| Crystal | Space group | System | Theory | Remark | Result |
|---|---|---|---|---|---|
| MoO(SO4) | P-1 | (100) surface, ending in S over O | r2SCAN+U | - | unoccupied surface-state position below the conduction band edge 0.59 eV; half the trace of the surface stress tensor (tensile positive) 1.8 N/m |
| MnReFe4Al6 | C2/m | - | DFT-PBEsol | - | heat of formation -0.25 eV atom⁻¹ |
| Ga6Mg2Ge | Immm, no. 71 | - | DFT-r2SCAN | - | width of the hyperbolic region 0.00 eV; average interband contribution to Im(ε) in the 800–2500 nm range 91 |
| Zn4Pt3PdLa2 | P-4m2, no. 115 | - | DFT-r2SCAN | - | width of the hyperbolic region 0.00 eV; average interband contribution to Im(ε) in the 800–2500 nm range 45 |
| monoclinic hafnia | - | Hf-site Mg adjacent to Hf-site Lu | DFT-HSE06 | - | pair binding energy for Lu_Hf′ + Mg_Hf′′ ⇌ (Lu_Hf–Mg_Hf)′′′ (> 0 is attractive) -0.32 eV |
| AsCu3 | Pm-3m, no. 221 | at a pressure of 3 GPa | PET-OMAD-S (machine-learned potential) | - | lowest optical phonon frequency at Γ (imaginary shown as negative) 111.5 cm-1 |
| lanthanum oxyiodide | I4/mmm, no. 139 | - | an estimate of Ce³⁺'s light (PBEsol ΔSCF and a learned potential's force constants, scaled to measurement) | - | estimated Eem (Ce³⁺, 5d→4f) 3.14 eV |
| Ga2NbHf3 | Cmmm, no. 65 | - | DFT-r2SCAN | - | K0 128 GPa |
| Ga4CdAs4S | R3m, no. 160 | - | HSE06+SOC | - | relaxation-time-normalized electrical conductivity of the undoped crystal parallel to the a axis at 600 K 3.2e-05 ×10¹⁸ per Ω m s; relaxation-time-normalized electrical conductivity of the undoped crystal parallel to the a axis at 900 K 0.0026 ×10¹⁸ per Ω m s; σcc/τ at zero doping and T = 600 K 2.4e-05 ×10¹⁸ per Ω m s; σcc/τ at zero doping and T = 900 K 0.0019 ×10¹⁸ per Ω m s |
| BiSrSbO6 | P-31c, no. 163 | - | DFT-r2SCAN | - | square root of the c-axis mean-square displacement (MSD) of Sr at 298 K 0.079 Å; Sr RMS displacement ⊥ c at 298 K 0.096 Å; square root of the c-axis mean-square displacement (MSD) of Bi at 298 K 0.087 Å; Bi RMS displacement ⊥ c at 298 K 0.065 Å; square root of the c-axis mean-square displacement (MSD) of Sb at 298 K 0.084 Å; Sb RMS displacement ⊥ c at 298 K 0.065 Å |
| a-Sn0.45Zn0.4W0.15O1.75 | - | - | r2SCAN+rVV10 | a learned potential made the glass | Cahill-Pohl lower limit to the thermal conductivity at 300 K 0.90 W/(m K); Cahill-Pohl lower limit to the thermal conductivity at high T 0.99 W/(m K); speed of sound (longitudinal) 4.72 km/s; transverse acoustic velocity 2.45 km/s |
| sodium hydride | Fm-3m, no. 225 | 300 K | DFT-r2SCAN | - | phonon frequency below which 50% of the heat is carried 125 cm-1; phonon frequency below which 90% of the heat is carried 181 cm-1 |
| NiTi2Zr | Cmcm, no. 63 | - | DFT-r2SCAN | - | mean Bader effective charge QB of Zr 0.91 e; mean Bader effective charge QB of Ti 0.67 e; mean Bader effective charge QB of Ni -2.24 e |
| copper(II) sulfate | C2/c, no. 15 | 300 K | DFT-r2SCAN | - | intragrain lattice thermal conductivity along a for a grain size of 100 nm 5.4 W/(m K); intragrain lattice thermal conductivity along b for a grain size of 100 nm 1.8 W/(m K); κL ∥ c (within one 100 nm grain) 3.8 W/(m K) |
| ZnInGeAs3 | Cm | - | r2SCAN+SOC | The undoped crystal's own electrons and holes change the coefficient by 10 μV/K or more up to 10¹⁹ per cm³ at 300 K, up to 10¹⁹ at 600 K and up to 10²⁰ at 900 K, and the second set's often at heavier doping and lower temperature too. Those values, of which some even have their sign reversed, hang on the gap, and on giving electrons and holes the same relaxation time. r2SCAN usually makes a gap too narrow. HSE06 gives these bands a gap of 0.25 eV | undoped Seebeck coefficient at 300 K -45 μV/K; undoped Seebeck coefficient at 600 K -57 μV/K; undoped Seebeck coefficient at 900 K -61 μV/K |
| tetragonal CoPt(100) on top of hexagonal ThNi2(10-10) | - | - | r2SCAN+rVV10 | - | interface separation energy 4.98 J/m²; smallest cross-interface atomic separation 2.42 Å; ΔΦ (CoPt relative to ThNi2) 0.08 eV |